DFT results

| formula | space group | system | experimental value | functional | remark | result |
|---|---|---|---|---|---|---|
| Zn2Pd9Ta | No. 123 | - | - | DFT-r2SCAN | - | Ta-site Vzz -1.99 ×10²¹ V/m²; (Vxx − Vyy)/Vzz at the Ta site 0.00; magnitude of e²qQ/h at the Ta site 153 MHz; highest nuclear quadrupole resonance frequency of tantalum 32.7 MHz; Zn-site Vzz 0.52 ×10²¹ V/m²; (Vxx − Vyy)/Vzz at the Zn site 0.00 |
| AlAs/AlAs1−xPx (x = 0.5625) heterostructure on GaAs(001) | - | - | - | HSE06+SOC | - | conduction-band edge of AlAs0.4375P0.5625 above that of AlAs -0.263 eV; valence-band edge of AlAs above that of AlAs0.4375P0.5625 0.193 eV; theoretical band gap of AlAs 1.971 eV; theoretical band gap of AlAs0.4375P0.5625 1.902 eV |
| Ti4Sc2O9 | No. 9 | - | - | DFT-HSE06 | - | size of the largest magnetic moment inside any titanium atomic sphere 0.66 Bohr magnetons |
| TaInO2 | No. 148 | - | - | DFT-r2SCAN | the magnetic order is undecided | net spin moment 0.08 μB/atom |
| Cmc21 Rb2S3(010) on Cm AlGa3N4(010) [wurtzite (11-20)] | - | - | - | r2SCAN+rVV10 | - | work of separation W_sep 0.969 J m-2; minimum interfacial distance 1.72 Å; dipole potential step across the interface -0.206 eV |
| scottyite (Cu2BaSi2O7) | - | (001) surface, terminated by 2 O, with 2 Cu beneath, from the bulk band edges | - | DFT-r2SCAN | - | surface IP 6.02 eV |
| HgZnAs2P2 | No. 160 | 2:2 superlattice | - | DFT-HSE06 | - | theoretical band-gap energy 0.00 eV |
| FeS6F2 (011) surface | No. 2 | S-terminated, with S and F beneath, from the bulk band edges | - | DFT-HSE06 | - | CBM depth below vacuum 3.32 eV |
| Bi2Hg | No. 15 | - | - | r2SCAN+rVV10 | - | single-crystal elastic constant C44 4.3 GPa; single-crystal elastic constant C55 9.1 GPa; single-crystal elastic constant C66 3.5 GPa; single-crystal elastic constant C15 13.6 GPa; single-crystal elastic constant C25 -3.0 GPa; single-crystal elastic constant C35 -0.9 GPa |
| pentacene | No. 4 | vacancy on the hydrogen sublattice, on the 2a site, fractional coordinates 0.28, 0.11, 0.93 | - | r2SCAN+rVV10 with HSE06 band edges | - | number of unpaired electrons in the 0 charge state 1; number of unpaired electrons in the -1 charge state 0.00 |
| C6H16Br4CuN2 | No. 2 | - | - | r2SCAN+rVV10 | - | electron effective mass along a 39 m0; conduction-band effective mass along b 44 m0 |
| Ba2RhHfO6 | Fm-3m | - | - | DFT-r2SCAN | - | bulk modulus B0 174 GPa |
| Ba2SrS3 | Immm | - | - | r2SCAN+rVV10 | - | single-crystal elastic constant C44 20.7 GPa; single-crystal elastic constant C55 46.6 GPa; single-crystal elastic constant C66 20.6 GPa |
| palladium(II) selenide | No. 131 | - | - | DFT-r2SCAN | - | Drude plasma energy ħΩ_p 1.30 eV; Fermi-surface rms average of vF 2.70 ×10⁵ m/s; product of electrical resistivity ρ and carrier mean free path λ 87.3 ×10⁻¹⁶ Ω m²; minimum plasma energy ħω_p 1.16 eV; largest principal value of ωp 1.53 eV; resistivity scaling figure of merit ρλ for the best axis 61.1 ×10⁻¹⁶ Ω m² |
| TaYN2 | No. 62 | - | - | DFT-r2SCAN | - | r2SCAN plasma frequency 1.64 eV; r2SCAN square-wire resistivity ρ (w = 8 nm, T = 300 K) 100.6 μΩ cm; phonon-limited resistivity at 77 K from the Ziman formula (r2SCAN) 6.94 μΩ cm; τ_Drude (300 K, r2SCAN) 27.6 fs; temperature coefficient of the phonon-limited resistivity at 300 K in r2SCAN 0.446 % per K; resistivity anisotropy ρ_max/ρ_min 2.03 |
| C12N2Br2F8 | No. 14 | - | - | r2SCAN+rVV10 | - | ⟨V_Bader⟩(C) 8.2 Å^3; ⟨V_Bader⟩(N) 12.8 Å^3; ⟨V_Bader⟩(Br) 33.5 Å^3; ⟨V_Bader⟩(F) 14.4 Å^3 |
| CaYIn | P3m1 | - | - | DFT-r2SCAN | - | single-crystal elastic constant C11 88.7 GPa; single-crystal elastic constant C12 37.6 GPa; single-crystal elastic constant C13 17.6 GPa; single-crystal elastic constant C33 76.6 GPa; single-crystal elastic constant C44 34.6 GPa; single-crystal elastic constant C14 -2.1 GPa |
| aluminum sulfide | No. 44 | - | - | AFQMC on the volume (with the RPA's size correction and r2SCAN+rVV10's curve) | - | B0 (AFQMC) 37.9 GPa; AFQMC equilibrium volume 21.39 Å³/atom |
| Ti4HfC4 | I4/m | - | - | PBEsol+DMFT | - | largest lasting magnetic moment of any d shell in the paramagnetic regime 0.045 Bohr magnetons; highest instantaneous on-site magnetic moment of the d electrons 1.509 Bohr magnetons; mass enhancement m*/m 1.070 |
| cerium monosilicide | No. 62 | - | saturation moment per atom = 0.875 μB (orthorhombic FeB-type, single crystal) | DFT-PBEsol | - | net spin moment 0.26 μB/atom |
| CoZrGe | No. 189 | - | - | DFT-r2SCAN | - | net spin moment 0.00 μB/atom |
| Ta3Al2C(110)/AlGaAs2(100) [zincblende (110)] stack | - | - | - | r2SCAN+rVV10 | this method failed a lab check: work of separation | work of separation W_sep 1.95 J m-2 |
| VH2Cl6 | No. 5 | - | - | r2SCAN+U+rVV10 | - | theoretical band-gap energy 0.74 eV |
| GaHfPt2 | No. 225 | - | - | DFT-r2SCAN | - | Pt 5d electron count per atom (filled states) 8.9; occupied Pt 5d band center relative to the Fermi level -3.98 eV; Hf 5d electron count per atom (filled states) 2.9; occupied Hf 5d band center relative to the Fermi level -3.86 eV; Ga 4s electron count per atom (filled states) 1.2; occupied Ga 4s band center relative to the Fermi level -7.53 eV |